Calculated properties

r²SCAN predicts that Sr3Mg7Zn4 (C2/m) has a ρλ figure of merit along the worst transport axis of 24.6 ×10⁻¹⁶ Ω m².
HSE06 + SOC gives MgPTe<sub>3</sub> (No. 12) a largest principal value of the undoped σ/τ tensor at 900 K of 0.0022 ×10¹⁸ per Ω m s, a σ<sub>2</sub>/τ (undoped, 900 K) of 0.0019 ×10¹⁸ per Ω m s and a relaxation-time-normalized conductivity at 900 K (undoped, third-highest principal value) of 0.00054 ×10¹⁸ per Ω m s.
a hybrid's calculation of manganese's light (HSE06 ΔSCF on r²SCAN+U's structure, scaled to measurement) gives Mg<sub>2</sub>ZnO<sub>3</sub> (No. 36) an emission energy E<sub>em</sub> of Mn²⁺ of 2.32 eV.
HSE06 + SOC gives electrons in the conduction band of Ba<sub>8</sub>HfTi<sub>7</sub>O<sub>24</sub> (No. 107) a highest power factor normalised by the relaxation time at 300 K of 7.1 ×10¹⁰ W/(m K² s), a highest power factor normalised by the relaxation time at 600 K of 14 ×10¹⁰ W/(m K² s) and a highest power factor normalised by the relaxation time at 900 K of 20 ×10¹⁰ W/(m K² s).
r²SCAN predicts that Hf<sub>3</sub>O<sub>3</sub>N<sub>2</sub> (No. 8) has a 5d orbital population per Hf atom (occupied states) of 1.8, a barycentre of the filled part of the Hf 5d band referenced to the valence band edge E<sub>v</sub> of -3.50 eV, a 2p orbital population per O atom (occupied states) of 4.9, a barycentre of the filled part of the O 2p band referenced to the valence band edge E<sub>v</sub> of -3.63 eV, a 2p orbital population per N atom (occupied states) of 4.2 and a barycentre of the filled part of the N 2p band referenced to the valence band edge E<sub>v</sub> of -1.85 eV.
r²SCAN with HSE06 band edges gives a native Na interstitial in Na<sub>8</sub>GeAs<sub>4</sub> (No. 227) (defect formation energy minimized over growth conditions) (remark: further charges may be stable) a formation energy (E<sub>F</sub> = E<sub>g</sub>/2) of 0.14 eV.
r²SCAN gives La3Pt4Al7 (C2/m) an optical reflectivity R at 450 nm of 50 %, an optical reflectivity R at 550 nm of 59 %, an optical reflectivity R at 633 nm of 62 % and an optical reflectivity R at 650 nm of 62 %.
r²SCAN+rVV10 shifted to the HSE06 gap predicts that PdHfSe2 (P21/c) has a calculated absorption onset relative to the band gap of 0.12 eV, a direct absorption edge (α = 10 μm⁻¹) of 1.76 eV, a direct optical absorption coefficient α at λ = 589 nm of 21 per μm and an ideal solar conversion efficiency of a 0.5 micron thick PV cell without phonon-assisted absorption of 27.1 %.
r²SCAN+rVV10 with HSE06 band edges gives a native O interstitial in WO(P<sub>2</sub>O<sub>7</sub>) (No. 12) a ZPL of the conduction-band-to-defect transition (initial charge state +1) of 2.36 eV, a Franck–Condon relaxation energy on electron trapping by the +1 charge state of 1.32 eV, an average phonon energy for electron capture in charge state +1 of 87 meV, a lower limit on the Huang–Rhys factor for electron capture by a center of charge +1 of 15.1 and a peak emission energy E<sub>em</sub> for electron capture at charge +1 (if radiative) of 1.04 eV.
OFR2 gives CsRbSeF<sub>6</sub> (No. 156) a conduction-band effective mass of 1.73 m0.
r²SCAN+rVV10 predicts that RbGdSiS<sub>4</sub> (No. 62) has an AFM–PM transition temperature T<sub>N</sub> of 0.31 K, a magnetic transition temperature from mean-field theory (MFT) of 2.0 K, a Weiss temperature of -1.7 K, a bandwidth of the spin-wave dispersion of 0.17 meV and a maximum spin wave speed c<sub>max</sub> of 0.042 km/s.
r²SCAN+U gives NiTeO<sub>4</sub> (No. 14) an unsigned on-site spin magnetic moment (Ni, w/ SOC) of 1.71 μ_B.
r²SCAN predicts that Sr3FeN3 (P63/m) (at 600 K) has a frequency at which the normalised accumulated lattice thermal conductivity for 100 nm crystallites reaches 50% of 62 1/cm and a frequency at which the normalised accumulated lattice thermal conductivity for 100 nm crystallites reaches 90% of 133 1/cm.
r²SCAN gives In<sub>3</sub>Ga<sub>3</sub>Bi (No. 148) a bandwidth of hyperbolic dispersion of 0.00 eV and an avg. Im ε<sub>inter</sub> for λ from 800 to 2500 nm of 91.
r²SCAN predicts that LaYMg<sub>2</sub>Ag<sub>4</sub> (No. 166) has a superconducting transition temperature for μ* = 0.10 of 2.6 K and a superconducting transition temperature for μ* = 0.16 of 1.4 K.
LDA+U predicts that CaMnF<sub>6</sub> (No. 166) has a net magnetization of 0.38 μB/atom.
r²SCAN gives Ag<sub>3</sub>TeS<sub>3</sub>F (No. 160) a mean atomic volume of 23.7 A^3/atom.
r²SCAN+rVV10 with HSE06 band edges gives O incorporated on the As sublattice in BeCdSn<sub>2</sub>As<sub>4</sub> (No. 82) a ZPL of the conduction-band-to-defect transition (initial charge state 0) of 0.64 eV, a Franck–Condon relaxation energy on electron trapping by the 0 charge state of 0.39 eV, an average phonon energy for electron capture in charge state 0 of 25 meV, a lower limit on the Huang–Rhys factor for electron capture by a center of charge 0 of 15.8 and a classical ΔE<sub>b</sub> for nonradiative electron capture at charge 0 of 0.04 eV.
HSE06 gives Nb<sub>10</sub>Pb<sub>7</sub> (No. 162) (-0.8% equibiaxial strain in (0001)) a calculated band-gap energy of 0.00 eV.
r²SCAN gives SrMg<sub>10</sub>Ag<sub>2</sub> (No. 69) a silver electric field gradient (V<sub>zz</sub>) of -3.76 ×10²¹ V/m² and an Ag quadrupolar asymmetry parameter η<sub>Q</sub> of 0.34.
r²SCAN+rVV10 with HSE06 band edges predicts that Sn incorporated on the In sublattice in InAlTe<sub>3</sub> (No. 9) (defect formation energy minimized over growth conditions) has a formation energy (E<sub>F</sub> = E<sub>g</sub>/2) of 0.88 eV.
r²SCAN+D4 gives Pd<sub>2</sub>Ga (No. 62) a formation energy from the elements of -0.66 eV per atom. Experiment gives it a formation enthalpy of -0.6675 eV/atom (powder, direct synthesis calorimetry).
PBEsol gives KIBr<sub>6</sub> (No. 2) a mean atomic volume of 36.1 A^3/atom.
r²SCAN+rVV10 predicts that P4/nmm BiOI(001) on Fm-3m LaN(100) has an interface separation energy of 0.53 J/m^2 and a shortest film–substrate distance of 3.45 Å.